DFT results

Compound  Symmetry  System  measured  Theory  Remark  Result
ordered W0.625Mo0.375  #155  -  -  PET-OMat-S (machine-learned potential)  -  lowest optical phonon frequency at Γ (imaginary shown as negative) 106.0 cm^-1
RbNaPbO3  #15  -  -  r2SCAN+rVV10  -  V/N 16.9 Å³ per atom
Pd4P(211) surface  #114  -  -  r2SCAN meta-GGA  -  surface energy 1.44 J/m^2
Na5HoTe4  #59  -  -  DFT (PBE)  -  density 3.43 g/cc
Ge3Ir2Te3  #148  start: r²SCAN  -  G0W0@r2SCAN  -  minimum direct gap from r²SCAN-based G₀W₀ 0.96 eV; direct QP gap minus fundamental QP gap (G_0W_0 from r2SCAN) 0.00 eV
Tl2Ga2Sb2O7  #164  -  -  r2SCAN meta-GGA  -  V/N 18.8 Å³ per atom
NbW2B4  #71  -  -  anisotropic Eliashberg theory in PBEsol  -  superconducting transition temperature from anisotropic Eliashberg theory 3.5 K
Li  #229  -  plasma energy = 6.4 eV (Drude fit to optical data)  DFT (PBEsol)  -  electronic density of states near the Fermi level (within about 0.2 eV) 0.480 states/eV per atom; average band velocity magnitude at EF 8.381 10⁵ m/s; direction-averaged ωp 6.719 eV; direction-averaged ρλ 9.412 10⁻¹⁶ Ω m²
ordered CaSe0.25S0.75  #221  -  -  PET-OMAD-S (machine-learned potential)  -  V/N 23.1 Å³ per atom
AlCu3  Pmmm  on the lattice of NiCu3  -  DFT (PBEsol)  -  calculated E_gap 0.00 eV
CrSeI  #59  -  -  r2SCAN+rVV10  the magnetic order is undecided  largest site-resolved magnetic moment 2.94 μB; magnetisation μ0M 0.43 T; energetic preference for ferromagnetism over the lowest-lying alternative ordering 0.0 meV per magnetic atom
Sr2SnS4  Ama2  -  Sr2SnS4 (orthorhombic): density = 3.66 g/cm³ (calculated from larger X-ray cell)  r2SCAN meta-GGA  -  density 3.67 g/cc; ΔE vs. competing phases 16 meV per atom; E_coh 4.30 eV atom⁻¹
Li7N2Cl  R3m  -  -  r2SCANh  -  calculated E_gap 2.70 eV
NaNdTi2O6  #63  -  -  r2SCAN meta-GGA  -  V/N 11.3 Å³ per atom
ordered Sc0.5Al0.5N  #160  -0.8% axial strain in the [1-100] direction  -  DFT (PBEsol)  -  length of lattice vector a 3.232 Å; lattice parameter c 16.20 Å; density 3.378 g/cc; mean nearest-neighbor separation 1.945 Å; shortest Al nearest-neighbour distance 1.895 Å; distance from aluminum to the furthest atom in its first coordination sphere 1.967 Å
Ca2Co10Bi3  R3m  -  -  DFT (PBE)  -  maximum local spin moment 1.720 μB